Calculated properties

With r²SCAN, we obtain for VPd3 (Pm-3m) an imaginary part of the interband dielectric function at 0.5 eV of 114, an imaginary part of the interband dielectric function at 0.75 eV of 54, an imaginary part of the interband dielectric function at 1 eV of 45, an imaginary part of the interband dielectric function at 1.25 eV of 40, an imaginary part of the interband dielectric function at 1.5 eV of 33 and an imaginary part of the interband dielectric function at 2 eV of 27.
Calculations on trigonal CsRbNpBr6 (P-31c, trigonal) with r2SCAN+rVV10 shifted to the HSE06 gap yield a photon energy at which the direct absorption coefficient reaches 1 μm⁻¹ of 3.01 eV, a calculated excess of the optical onset over the energy gap of 0.06 eV, a photon energy at which the direct absorption coefficient reaches 10 μm⁻¹ of 4.49 eV, a 589 nm absorption coefficient due to k-conserving transitions of 0.00 per μm and a theoretical maximum power conversion efficiency of a 0.5 μm thick solar cell from direct absorption of 3.2 %.
Calculations on Zr2TaRu (Imm2) with r²SCAN yield a Fermi-level DOS projected onto Zr 4d orbitals (per eV per Zr atom) of 0.72, a Fermi-level DOS projected onto Ta 5d orbitals (per eV per Ta atom) of 1.01 and a Fermi-level DOS projected onto Ru 4d orbitals (per eV per Ru atom) of 0.30.
Calculations on trigonal VSnS3Te (P3m1, trigonal) with r²SCAN yield a N(E) within ~0.4 eV of E_F of 0.335 states/eV per atom, a spin polarization ratio near the Fermi energy of 74.13 % and a maximum local spin moment of 1.439 μB.
Calculations on K2CeTa5O15 (P4/mbm) with r2SCAN+U shifted to the HSE06 gap yield a refractive index n (λ → ∞) of 2.04, an optical permittivity ε_opt of 4.17, a refractive index n (λ = 589 nm) of 2.09, a double refraction at long wavelengths of 0.017, a 589 nm birefringence of 0.020 and an Abbe number of 30.
Calculations on the neutral V_Al defect in monoclinic InAl3N4 (Cm, monoclinic) (Wyckoff position 2a at (0.75, 0, 0.09), Al-rich limit) with r²SCAN yield a formation energy without structural relaxation of 10.26 eV and a ΔM_tot of 3 μB.
Calculations on tetragonal Ba6InGaO10 (I-42m, tetragonal) ((001) plane strained biaxially by +1.5%) with HSE06 yield a N(E) within ~0.4 eV of E_F of 0.806 states/eV per atom, an elastic strain energy of 2.561 meV atom⁻¹ and a mean in-plane normal stress in the tension-positive convention of 1.450 GPa.
Calculations on NiSb(0001)/Pt2Si3(0001) with r2SCAN+rVV10 yield a work of separation of 3.70 J/m^2, a shortest interfacial contact distance of 2.49 Å and a work function difference (NiSb minus Pt2Si3) of 0.36 eV.
With r2SCAN+rVV10, we obtain for F-43m AlSb(100) on P-4m2 AlInAs2(100) [zincblende (110)] a work of separation of 1.31 J/m^2, a shortest interfacial contact distance of 2.39 Å and an interface dipole Δ of 0.79 eV.
With r²SCAN, we obtain for tetragonal YPdSn3 (I4mm, tetragonal) a R at λ = 450 nm of 62 %, a R at λ = 550 nm of 65 %, a R at λ = 633 nm of 63 % and a R at λ = 650 nm of 62 %.
Calculations on tetragonal HfSiS4 (I41/amd, tetragonal) with BEEF-vdW yield a lowest ω_opt(Γ) (< 0 if imaginary) of -48.70 cm⁻¹.
Calculations on β-magnesium dichloride with r2SCAN+D3(BJ) (remark: without LO-TO splitting) yield a highest phonon wavenumber at q = 0 (without LO–TO splitting) of 355 cm⁻¹.
Calculations on the (10-10) surface of CaIn2P2 (P63/mmc) (ending in In (out of InP) over P (out of InP) and Ca) with r²SCAN yield a Δz of surface In (positive away from the slab center) of -0.54 Å.
With BEEF-vdW, we obtain for HfMn2Ga5 (I4/mmm) (spins alternating (110) planes) a N(E) within ~0.4 eV of E_F of 0.540 states/eV per atom and a maximum local spin moment of 2.827 μB.
Calculations on rhombohedral CaSc2MgZn4 (R-3m, rhombohedral) with r²SCAN yield an intraband plasma frequency of 4.57 eV, a Fermi velocity v_F (rms) of 5.41 ×10⁵ m/s, a bulk resistivity × electron mean free path of 13.5 ×10⁻¹⁶ Ω m², a lowest free-carrier plasma energy of 4.46 eV, a max. plasma freq. of 4.78 eV and a product of bulk resistivity and mean free path (ρ_0λ) along the optimal axis of 12.4 ×10⁻¹⁶ Ω m².
Calculations on monoclinic calcium metatantalate (C2/m, monoclinic) (T = 600 K) with r²SCAN yield a phonon frequency at 50% of cumulative κ_lat (grain size 100 nm) of 80 cm⁻¹ and a phonon frequency at 90% of cumulative κ_lat (grain size 100 nm) of 432 cm⁻¹.
With r²SCAN, we obtain for cubic Ti3TlC (Pm-3m, cubic) an occupation n_3d per Ti atom of 2.8, an occupied Ti 3d band center relative to the Fermi level of -2.11 eV, an occupation n_6s per Tl atom of 1.3, an occupied Tl 6s band center relative to the Fermi level of -7.96 eV, an occupation n_6p per Tl atom of 2.7 and an occupied Tl 6p band center relative to the Fermi level of -2.59 eV.
With r²SCAN, we obtain for hexagonal Zr4CrAlN2 (P-6m2, hexagonal) (remark: doubtful) an atomic volume of 15.7 Å³ per atom.
With HSE06, we obtain for KBiMgS3 (P21/m) a calculated bandgap of 2.77 eV.
Calculations on monoclinic Y4Mg3Ni2 (P2/m, monoclinic) with r²SCAN yield a width of the photon-energy range with hyperbolic dispersion of 0.00 eV and a ⟨ε_2^inter⟩ (800–2500 nm) of 36.
Calculations on barytocalcite barium calcium carbonate with r²SCAN yield a wavenumber of the most intense infrared band of 1466 cm⁻¹, an I_IR of the strongest band of 2061 km/mol, a combined IR intensity of all vibrational modes of 7174 km/mol and a largest ω_LO among the polar modes of 1593 cm⁻¹.
Calculations on hexagonal Lu3PtAl3Si2 (P-62m, hexagonal) with r²SCAN yield a (ρλ)_max (worst transport axis) of 24.8 ×10⁻¹⁶ Ω m².
With LDA, we obtain for Pb2SeTe (R-3m) a calculated bandgap of 0.44 eV. Measurements on PbSe0.5Te0.5 (alloy, Fm-3m) find a band gap of 0.3 eV (300 K, optical gap).
Calculations on tetragonal Ba3Fe2Sc2Nb2As2N6S (I4/mmm, tetragonal) with r²SCAN yield an atomic volume of 17.7 Å³ per atom.